Computed values

formula  symmetry  system  theory  result  measured
TaTlF6  R-3m  -  DFT (LDA)  energy of formation -3.11 eV/atom  -
Mo2Ti2C3  R-3m  -  DFT-r2SCAN  energy of formation -0.63 eV/atom  -
GaCl2  Pnna  spin polarisation off  r²SCAN+rVV10  volume 26.3 Å³/atom  GaCl2 (Pnna): volume = 27.92 Å³/atom (diffraction)
Cu2ThSi2  I4/mmm  -  PBEsol + spin-orbit coupling  electron phonon coupling lambda 0.25; three lowest branches share of lambda 36 %; superconducting temperature 0.00 K; superconducting temperature anisotropic 0.00 K; Sommerfeld coefficient with phonon enhancement 3.9 mJ/(K² mol of formula units); states of both spins at Fermi level 0.27 per eV per atom  -